- La2MgAg4Sn3 [No. 115]: r²SCAN mean Bader charge (La) 1.54 e, mean Bader charge (Mg) 1.46 e, mean Bader charge (Ag) -0.81 e, mean Bader charge (Sn) -0.43 e
- polar orthorhombic zirconium(IV) oxide, carbon dopant on a zirconium site (C_Zr): DD-RSH-CAM transition level above valence band (+3/+2) 1.51 eV, transition level below conduction band (+3/+2) 4.93 eV, transition level above valence band (+2/+1) 1.61 eV, transition level below conduction band (+2/+1) 4.83 eV
- LuWO4Cl [P-1], at 300 K: r²SCAN lattice thermal conductivity within one 100 nm grain (a) 1.9 W/(m K), lattice thermal conductivity within one 100 nm grain (b) 2.2 W/(m K), lattice thermal conductivity within one 100 nm grain (c) 2.0 W/(m K)
- Cu4GaP10 [No. 160]: r²SCAN (remark: metallic, and in good metals electrons carry most of the heat) bulk over shear modulus 1.97, longitudinal sound speed 5.93 km/s, transverse sound speed 3.26 km/s, mean sound speed 3.63 km/s, Debye temperature 422 K, minimum lattice thermal conductivity 1.1 W/(m K)
- ordered Cd0.25Zn0.75S0.25Se0.75 [No. 8]: HSE density 5.069 g/cm³, mean distance to the nearest neighbour 2.437 Å, lattice constant a 13.47 Å, lattice constant b 4.044 Å, lattice constant c 7.055 Å, β of the conventional cell 100.1 °
- BaZnSnF6 [No. 143]: r²SCAN (remark: signs depend on the cell's orientation) electrons' part of the Pockels coefficient (r51) -0.10 pm/V, electrons' part of the Pockels coefficient (r41) 0.00 pm/V, electrons' part of the Pockels coefficient (r11) 0.06 pm/V, electrons' part of the Pockels coefficient (r13) -0.09 pm/V, electrons' part of the Pockels coefficient (r22) -0.05 pm/V, electrons' part of the Pockels coefficient (r33) 0.43 pm/V
- BaZn2Ge2 [No. 139]: r²SCAN interband ε2 (0.5 eV) 44, interband ε2 (0.75 eV) 28, interband ε2 (1 eV) 23, interband ε2 (1.25 eV) 14, interband ε2 (1.5 eV) 12, interband ε2 (2 eV) 11
- monoclinic Y2O3 [C2/m]: r²SCAN shear modulus 69 GPa, Young's modulus 181 GPa; vs experiment: Y2O3 (Ia-3): Young's modulus = 176 GPa (polycrystal, compiled measured moduli); Y2O3 (cubic, Ia-3): shear modulus = 66.3 GPa
- Cu2CoGa [F-43m]: r2SCAN + spin-orbit coupling orbital moments (spins along c, Co) 0.064 μB, orbital moments (spins along a, Co) 0.064 μB
- Ba3Nb5O15 [P4/mbm], neutral O vacancy, site 2d at 0 0.5 0, O-rich: r²SCAN unrelaxed formation energy 6.72 eV, change of net moment 0.0 μB
- FeAsP [Pmn21]: HSE calculated least direct gap 1.89 eV, calculated band gap with spin-orbit coupling 1.39 eV
- Ti3O2NF3 [No. 65]: r²SCAN least plasma energy over polarisations 2.65 eV, ratio of the second-greatest to the greatest of the three principal plasma energies 0.51, share of sunlight that a flat surface absorbs 56 %, plasmonic quality −ε1/ε2 at 555 nm 0.00, reflectance at 555 nm 25 %